formula & space group & system & method & volume [Å^3/atom] & expt. \\
\hline
LiLaBiAs & P4/nmm & - & DFT-PBEsol & 24 & - \\
Li8Se3O & Pm-3m & - & RPBE & 16 & - \\
Ag2SeS4 & C2 & - & DFT-PBE & 27 & - \\
HfOS & P3m1 & - & r2SCAN+rVV10 & 17 & - \\
beta-Sn & I41/amd & +2% biaxial strain in the (001) plane & DFT-r2SCAN & 28 & unstrained Sn (I41/amd): volume 27.05 Å³/atom (diffraction) \\
ordered Sn0.5Si0.5F3 & P1 & - & DFT-PBEsol & 14 & - \\
Au & Fm-3m & - & DFT-r2SCAN & 18 & volume 16.96 Å³/atom (diffraction) \\
tetragonal TiH2 & - & under 5 GPa pressure & DFT-r2SCAN & 7 & TiH2 (I4/mmm) at ambient pressure: volume 7.25 Å³/atom (diffraction) \\